Computed values

| formula | symmetry | system | method | remark | result | experiment |
|---|---|---|---|---|---|---|
| Ba1 Ca1 Mg1 Sb2 | Cmc2_1 | - | r2SCAN+rVV10 and r2SCAN | - | electron Frohlich coupling 0.817; electron polaron binding 16 meV; electron polaron mass 0.36 m_e; hole Frohlich coupling 0.803; hole polaron binding 16 meV; hole polaron mass 0.37 m_e | - |
| TiZnCdO$_{4}$ | Cmcm | - | DFT (r2SCAN) | - | energy above hull 83 meV/atom; cohesive energy 4.86 eV/atom; density 5.35 g/cm³ | - |
| WLuMg$_{2}$O$_{6}$ | C2/m | - | DFT-PBEsol | - | formation energy -2.6 eV per atom | - |
| amorphous Si69Al31 oxynitride with 50% N | - | - | r2SCAN+rVV10 | a learned potential made the glass; this method failed its lab check; its conductivities tend to be low | Allen-Feldman thermal conductivity (100 K) 0.491 W/(m K); Allen-Feldman thermal conductivity (150 K) 0.777 W/(m K); Allen-Feldman thermal conductivity (200 K) 0.995 W/(m K); Allen-Feldman thermal conductivity (250 K) 1.16 W/(m K); Allen-Feldman thermal conductivity (400 K) 1.44 W/(m K); Allen-Feldman thermal conductivity (500 K) 1.54 W/(m K) | - |
| CrCaCsCl$_{6}$ | P312 | - | r2SCAN+U+rVV10 | - | magnetisation 0.12 T | - |
| Sn$_{6}$Ag$_{3}$Li$_{17}$ | P31m | - | DFT (r2SCAN) | - | resistivity times mean free path along worst axis 44.3 ×10⁻¹⁶ Ω m² | - |
| ScTlS$_{2}$ | R$\bar{3}$m | - | DFT (r2SCAN) | - | computed least direct gap 1.91 eV; computed band gap with spin-orbit coupling 0.94 eV | ScTlS2 (P63/mmc): band gap 1.51 eV (optical) |
| HgSr$_{2}$O$_{2}$I$_{2}$ | C2/m | - | r2SCAN+rVV10 | - | field gradient Vzz (Sr) 6.68 ×10²¹ V/m²; field gradient's asymmetry (Sr) 0.97; quadrupole coupling size (Sr) 49.3 MHz; highest NQR line (Sr) 7.54 MHz; field gradient Vzz (O) 12.4 ×10²¹ V/m²; field gradient's asymmetry (O) 0.01 | - |
| Zn$_{4}$Sn$_{8}$Cd$_{4}$O$_{15}$N | Cm | - | r2SCAN+rVV10 | doubtful: the moment doesn't fit the electron count, so bands are partly filled on this k-mesh | largest spin moment on one atom 0.116 μB | - |
| ZnMgSi$_{2}$O$_{6}$ | R3 | (01$\bar{1}$5) facet | DFT (r2SCAN) | - | surface energy 1.1 J/m² | - |
| AlGaO$_{3}$ | R32 | Mg$_\text{Ga}$ | DD-RSH-CAM | further charges may be stable | zero phonon line (electron capture at charge 0) 5.68 eV; relaxation energy (electron capture at charge 0) 1.68 eV; mean phonon energy (electron capture at charge 0) 66 meV; lower bound on the Huang Rhys factor (electron capture at charge 0) 25.3; classical barrier to nonradiative capture (electron capture at charge 0) 2.39 eV; emission peak if radiative (electron capture at charge 0) 4.01 eV | - |
| K$_{3}$B$_{6}$O$_{10}$Br | R3m | V$_\text{O}$, 3a site (0, 0, 0.66), most favorable growth conditions for the defect | r2SCAN with HSE06 band edges | further charges may be stable | formation energy with Fermi level in mid gap 3.06 eV | - |
| AlMnF$_{5}$ | Immm | biaxially strained by +2.4% in the (100) plane | WC | - | lowest optical phonon at the zone centre (negative if imaginary) 83.26 cm⁻¹ | - |
| Al$_{9}$Ag$_{4}$Sr | I4/mcm | - | DFT (r2SCAN) | - | elastic constant (C11) 102 GPa; elastic constant (C12) 76.3 GPa; elastic constant (C13) 59.8 GPa; elastic constant (C33) 110 GPa; elastic constant (C44) 11.8 GPa; elastic constant (C66) 30.9 GPa | - |
| Ru$_{3}$Zr$_{3}$Ge$_{2}$B | P$\bar{6}$2m | - | DFT (r2SCAN) | - | shear modulus 112 GPa; Young's modulus 282 GPa; Poisson ratio 0.26; density 8.79 g/cm³; hydrostatic bulk modulus 196 GPa; universal anisotropy index 0.26 | - |
| Al$_{4}$ZnPdAs$_{4}$ | I$\bar{4}$ | - | hybrid DFT (HSE06) | - | computed band gap 1.5 eV | - |
| SeS$_{2}$ (selenium disulphide) | P1 | S 2p3/2 core-level photoemission | hybrid DFT (HSE06) | - | binding energy from the valence band top 161.90 eV | - |
| PdTi$_{2}$Si$_{2}$ | C2/m | Pd$_\text{Ti}^{×}$ (site 1 of 2), 30-site supercell | DFT-PBEsol | - | density of states within about 0.4 eV of the Fermi level 0.575 states/eV per atom | - |
| TiLaTe$_{3}$ | C2/m | - | r2SCAN+rVV10 | - | states at the Fermi level 0.23 per eV per atom | - |
| PdSeS | P2$_{1}$2$_{1}$2$_{1}$ | - | r2SCAN+rVV10 | - | energy above hull 14 meV/atom; cohesive energy 3.73 eV/atom; density 5.86 g/cm³ | - |
| Sb$_{4}$S$_{3}$Se$_{2}$Te | P3m1 | - | r2SCAN+D3(BJ) | - | volume 27 Å³ per atom | - |
| Rb2BaAu4 | I-42d | (103) surface | DFT (r2SCAN) | - | surface energy 0.3 J/m² | - |
| Al$_{2}$GaN$_{3}$ | Immm | uniaxial strain ∥ [010]: -0.8% | MN12-SX | - | computed band gap 4.5 eV | Al2GaN3 (alloy, P63mc): band gap 4.87 eV (film, optical transmittance and reflectance) |
| Al$_{4}$PdSr | Cmcm | - | DFT (r2SCAN) | - | quadrupole coupling size (Pd) 31.5 MHz; highest NQR line (Pd) 8.41 MHz | - |
| Sc$_{3}$Se | Cmcm | - | DFT (r2SCAN) | - | lattice constant a 3.617 Å; lattice constant b 11.03 Å; lattice constant c 8.576 Å; density 4.151 g/cm³; mean distance to the nearest neighbour 2.776 Å | - |
| GaRh$_{2}$BaP | I4mm | - | DFT (r2SCAN) | - | interband ε2 (3 eV) 12; interband ε2 (5 eV) 4.7 | - |
| In2SnS | I-42d | - | hybrid DFT (HSE06) | - | computed least direct gap 0.23 eV | - |
| alpha-quartz SiO2 | P3221 | C on Si's site next to Zr on Si's site | DFT (r2SCAN) | C_Si–Zr_Si(-2) has rearranged away from the named sites; the host may rearrange around C_Si–Zr_Si(-2); some electrons of C_Si(-2) may be the host's own; the host may rearrange around C_Si(-2) | binding energy (positive if they attract) (C_Si(-2) + Zr_Si(0) → C_Si–Zr_Si(-2)) 2.79 eV | - |
| GaVTi$_{2}$ | P4/mmm | - | DFT (r2SCAN) | metallic, and in good metals electrons carry most of the heat | bulk over shear modulus 2.92; longitudinal sound speed 5.73 km/s; transverse sound speed 2.78 km/s; mean sound speed 3.12 km/s; Debye temperature 372 K; minimum lattice thermal conductivity 1.0 W/(m K) | - |
| CdBa$_{2}$Te$_{4}$ | Pc | (212) facet | r2SCAN+rVV10 | - | surface energy 0.5 J/m² | - |
| Mg$_{3}$(AsO$_{4}$)$_{2}$ (trimagnesium diarsenate) | P2$_{1}$/c | - | DFT (r2SCAN) | - | rms displacement along one axis at 0 K (Mg) 0.052 Å; rms displacement along one axis at 0 K (As) 0.035 Å; rms displacement along one axis at 0 K (O) 0.058 Å | - |
| β-strontium carbodiimide | - | S$_\text{N}$ | r2SCAN with HSE06 band edges | - | zero phonon line (hole capture at charge -1) 2.34 eV; relaxation energy (hole capture at charge -1) 1.50 eV; emission peak if radiative (hole capture at charge -1) 0.84 eV; emission width at 300 K (hole capture at charge -1) 0.67 eV | - |